DFT results

We ran rMS-RPBEl on cubic NbAlBa₂O₆ [Fm-3m, no. 225] and found that its computed lowest direct band-gap energy E_dir is 3.245 eV. We ran r2SCAN on tetragonal AmTl₂P₄O₁₂ [I-4, no. 82] and found that its electron effective mass m* is 1.60 m_0. When a neutral Sb vacancy (site 1 of 2) in La5YSb6 [C2/m] (36-atom cell, from the pure elements) is calculated with r²SCAN+SOC (remark: doubtful: it includes the strain energy of another functional's geometry), the E_f is 3.52 eV. We ran r2SCAN on A15 W₃Si [Pm-3n, no. 223] and found that its real permittivity ε′ at 633 nm is 15 and its ε″(633 nm) is 24. We ran Tersoff (force field) on ZnO [F-43m] (-0.8% uniaxial strain along [110]) (remark: without LO-TO splitting) and found that its top zone-centre optical mode is 678 cm^-1. Measurements on unstrained ZnO (P63mc) find a highest zone-centre phonon of 551.7 cm⁻¹ (single crystal, 10 K, inelastic neutron scattering). When orthorhombic HfMnSr₂S₅ [Cmc2₁, no. 36] (at 300 K) is calculated with r2SCAN, the median speed of heat-carrying phonons along the lowest-κ direction is 1.4 km s⁻¹ and the median phonon scattering time for heat-carrying modes in the direction of poorest heat conduction is 17 ps. When monoclinic ZrCu₂S₃ [P2₁/m, no. 11] is calculated with r²SCAN+rVV10, the shortest Cu–S bond length is 2.32 angstrom and the shortest Zr–S bond length is 2.39 angstrom. We ran SevenNet-l3i5 (machine-learned potential) on RbCdInI6 [P312] and found that its average volume per atom is 49.0 Å³/atom.